DFT results

* TiRhAg$_2$ (I4/mmm), at 4.5 GPa: DFT-r2SCAN lattice parameter along the a axis 3.721 angstrom, unit-cell edge length c 8.803 angstrom, ρ 9.988 g/cm^3, avg. NN distance r$_{NN}$ 2.631 angstrom, d$_{min}$(Ag–first shell) 2.631 angstrom, maximum distance from Ag to its first-shell neighbors 2.882 angstrom
* HfZr$_2$SiC$_4$ (P3m1), at 2.5 GPa: DFT-HSE06 lattice parameter along the a axis 3.434 angstrom, unit-cell edge length c 11.34 angstrom, ρ 6.263 g/cm^3, avg. NN distance r$_{NN}$ 2.060 angstrom, d$_{min}$(Hf–first shell) 2.119 angstrom, maximum distance from Hf to its first-shell neighbors 2.188 angstrom
* SrCu (P6$_3$/mmc), $\mathrm{Pt_{Cu}}$ center (site 2 of 2), 1 in 16: DFT-r2SCAN lattice parameter along the a axis 4.286 angstrom, unit-cell edge length c 15.78 angstrom, ⟨d⟩ from the doped site to its 3 NNs 2.531 angstrom, volume change per atom 0.601 %
* perovskite MgNi$_3$C: r²SCAN0 lattice parameter along the a axis 3.753 angstrom; vs experimental value: a = 3.81 Å (powder)